First-principles data

Calculations on SrSe2 (#62) with r²SCAN+rVV10 yield a b-axis hole mass m_h,b of 0.22 mₑ, a hole mass parallel to the c-axis of 1.2 mₑ and a hole effective mass along a of 1.3 mₑ.

With DFT (r2SCAN), we obtain for CoSi in contact with AlGaN2(0001) an interface energy of 1.90 J/m².

Calculations on Y4GaN2S (#187) with DFT (r2SCAN) yield a volume per atom of 19 Å³ per atom.

Calculations on K4TiO4 (P-1) with hybrid DFT (HSE06) yield a calculated energy band gap of 4.7 eV.

With DFT (r2SCAN), we obtain for Pt2Au (#139) (in the Pt2Pd lattice) a ρ_0λ within the basal plane of 5.833 10⁻¹⁶ Ω m² and a ρλ along the c-axis of 6.829 10⁻¹⁶ Ω m².

With DFT (r2SCAN), we obtain for Li7SbO6 (#146) a maximum phonon wavenumber of 784 cm^-1, a highest zone-centre LO frequency of 784 cm^-1, a first moment of the normalized phonon density of states of 418 cm^-1, a Debye temperature Θ_D based on the mean phonon frequency ⟨ω⟩ of 802 K, a width of the largest phonon bandgap of 35 cm^-1 and a vibrational zero-point energy of 77.8 meV/atom.

Calculations on RbNaGe2H6 (#6) with DFT-LDA yield a direction-averaged hole mass m_h (harmonic mean) of 1.535 mₑ.

Experimentally, AgIn5Se8 (P-42m) has a volume of 27.86 Å³/atom (diffraction). Calculations on AgIn5Se8 (#111) with DFT (PBEsol) yield a volume per atom of 28 Å³ per atom.

Calculations on La2RhAuC (#123) with DFT (r2SCAN) yield a density of states at the Fermi level with spin-orbit coupling of 0.41 per eV per atom.

With DFT (r2SCAN), we obtain for Cu4ZnGe (#63) a Fermi-level DOS projected onto Cu 3d orbitals (per eV per Cu atom) of 0.11, a Fermi-level DOS projected onto Zn 3d orbitals (per eV per Zn atom) of 0.008, a Fermi-level DOS projected onto Ge 4s orbitals (per eV per Ge atom) of 0.060 and a Fermi-level DOS projected onto Ge 4p orbitals (per eV per Ge atom) of 0.63.

Calculations on PbMg(BO3)2 (R-3) with r²SCAN + spin-orbit coupling yield a spin-orbit-induced spin splitting in the valence band of 0.00 meV, a valence-band spin-splitting coefficient α of 0.00 eV Å, a conduction-band spin splitting of 0.00 meV and a spin-splitting parameter α of the conduction band of 0.00 eV Å.

Calculations on beta-Cu(H2PO2)2 with r²SCAN+rVV10 yield a hole effective mass along a of 4.6 mₑ and a b-axis hole mass m_h,b of 6.9 mₑ.

Calculations on Y2Ru3Sn5 (Ibam) with DFT (r2SCAN) yield a L* value of 74, a CIE a* of 1, a b* (CIELAB color) of 0.00 and a CIELAB chroma of 1.

With DFT (r2SCAN), we obtain for Ba10CuZn4W5O30 (#12) a volume per atom of 13 Å³ per atom.

With DFT (r2SCAN), we obtain for ZnAlSbS (#160) a ΔE_f of -0.5 eV/atom.

With DFT (r2SCAN), we obtain for CaCuSi (#187) a magnitude of e²qQ/h at the Cu site of 30.6 MHz, a highest NQR transition frequency for Cu of 15.3 MHz, a V_zz(Si) of 1.63 ×10²¹ V/m² and an asymmetry parameter η of the Si EFG tensor of 0.00.

Calculations on the rhombohedral YOF(0001)/trigonal Ge2Sb2Te5(0001) interface with r²SCAN+rVV10 yield a work of interfacial separation of 0.23 J/m², a d_min (film–substrate) of 3.20 Å and an interface dipole Δ of 0.05 eV.

Calculations on HfTa2Mo (#123) with DFT (r2SCAN) yield a Bader partial charge averaged over Hf sites of 0.81 e, a Bader partial charge averaged over Ta sites of -0.09 e and a Bader partial charge averaged over Mo sites of -0.64 e.

With GW (G0W0@PBEsol), we obtain for Sc5GaN6 (C2/m) (+3% biaxial strain in the (001) plane, other dimensions held) a calculated direct band gap of 2.383 eV.

With r²SCAN+rVV10, we obtain for Mg2(SO4)S (#12) a magnetization M of 0.0 Bohr magnetons per atom.

With r²SCAN+rVV10, we obtain for Ga2Si3Se2 (P-3m1) a bulk modulus K of 43 GPa.

Calculations on the (111) surface of Sc4PdZn3 (P4/mmm) with DFT (r2SCAN) yield a WF of 3.7 eV.

With r²SCAN+rVV10, we obtain for the CaY2Te2Se2(111) surface (#10) (Se-terminated, with CaY2Te2 beneath, from the bulk band edges) a CBM depth below vacuum of 3.9 eV.

Calculations on CaHf2Pt2 (I4/mmm) with DFT (r2SCAN) yield a ħω_p of 2.90 eV, an rms band velocity at the Fermi level of 4.43 ×10⁵ m/s, a λ × ρ_0 of 27.6 ×10⁻¹⁶ Ω m², a lowest free-carrier plasma energy of 2.64 eV, a largest principal value of ω_p of 3.36 eV and a product of bulk resistivity and mean free path (ρ_0λ) along the optimal axis of 20.2 ×10⁻¹⁶ Ω m².

Calculations on InRhF6 (#148) with N12-SX yield an effective mass of electrons of 1.32 mₑ.

With DFT (r2SCAN), we obtain for MgZrSb (#139) an electron occupation of the 4d subshell per zirconium atom of 3.3, a Zr 4d-band center vs. E_F (occupied states) of -1.75 eV, an electron occupation of the 5s subshell per antimony atom of 1.7, a Sb 5s-band center vs. E_F (occupied states) of -9.97 eV, an electron occupation of the 5p subshell per antimony atom of 4.2 and a Sb 5p-band center vs. E_F (occupied states) of -3.21 eV.

With hybrid DFT (HSE06), we obtain for Sb on Ge's site in CaZrGeO5 (P-1) a (-/+) CTL above the VBM of 3.45 eV and a (-/+) CTL below the CBM of 2.22 eV.

With rVV10, we obtain for C4H6N2S3 (#14) (remark: doubtful) a direction-averaged hole mass m_h (harmonic mean) of 4.308 mₑ.

Calculations on a Si_P center in KMoPO5Cl (#129) (1 out of 4) with hybrid DFT (HSE06) yield a calculated widest DOS gap near the Fermi level E_F of 2.072 eV, a calculated HOMO-LUMO gap of 0.176 eV and a net μ_spin per cell of 3 μ_B.

With DFT (r2SCAN), we obtain for TaNiPd (#63) an electronic density of states at the Fermi level N(E_F) of 0.61 per eV per atom.

With r²SCAN+D3(BJ), we obtain for BaCO3 (#155) a calculated energy band gap of 4.8 eV.

With DFT (r2SCAN), we obtain for CuMg14AlO16 (#123) a volume per atom of 9 Å³ per atom.